Calculated properties

Q: What does GFN1-xTB (tight binding) give for ordered Ge0.25Si0.75 in I-42d (+3% axial strain in the [100] direction) (remark: without LO-TO splitting)?
A: The highest zone-center phonon is 425 cm⁻¹.
Experiment gives Ge0.25Si0.75 (diamond-type random alloy, Fd-3m) a highest zone-centre phonon of 502 cm⁻¹ (film, 300 K, Raman scattering).

Q: What does HSE06 with spin–orbit coupling give for holes in AgIn5Se4S4 in P-42m?
A: The Seebeck coefficient at 600 K (doping 1e+18 per cm³) is 719 μV/K, the Seebeck coefficient at 600 K (doping 1e+19 per cm³) is 520 μV/K, the Seebeck coefficient at 600 K (doping 1e+20 per cm³) is 322 μV/K and the Seebeck coefficient at 600 K (doping 1e+21 per cm³) is 127 μV/K.

Q: What does hybrid DFT (HSE06) give for F on S's site in NdCuS2 in P21/c (site 4e at 0.09 0.73 0.5) (remark: 4f levels left out)?
A: The transition level above valence band (+1/0) is 2.05 eV and the transition level below conduction band (+1/0) is 0.02 eV.

Q: What does hybrid DFT (HSE06) give for O-site C in BaSi(PO4)2 in C2/m (Wyckoff position 8j (0.02, 0.25, 0.33)) (remark: further charges may be stable)?
A: The transition level above valence band (+4/+2) is 1.15 eV, the transition level below conduction band (+4/+2) is 6.24 eV, the transition level above valence band (+2/0) is 2.85 eV, the transition level below conduction band (+2/0) is 4.55 eV, the transition level above valence band (0/-1) is 3.86 eV and the transition level below conduction band (0/-1) is 3.53 eV.

Task: estimate the hybrid DFT (HSE06) result for NaAgZrTe3 in P21/m.
Answer: calculated band gap 0.51 eV

Q: What does hybrid DFT (HSE06) give for interstitial W in scheelite SrWO4 in I41/a?
A: The transition level above valence band (+1/0) is 4.12 eV and the transition level below conduction band (+1/0) is 1.93 eV.

Q: What does r2SCAN+rVV10 give for Na3Ce2USe6 in C2/m?
A: The nearest neighbours (U–Se) is 2.95 Å, the nearest neighbours (Ce–Se) is 2.98 Å and the nearest neighbours (Na–Se) is 3.03 Å.

Q: What does r2SCAN+rVV10 give for In3AsTe3 in Cm?
A: The electron density of states mass is 0.075 m_e, the effective density of conduction states at 300 K is 5.2e+17 per cm³, the distance to the next conduction band is 0.90 eV, the hole mass is 0.49 m_e, the hole density of states mass is 1.4 m_e and the effective density of valence states at 300 K is 4.1e+19 per cm³.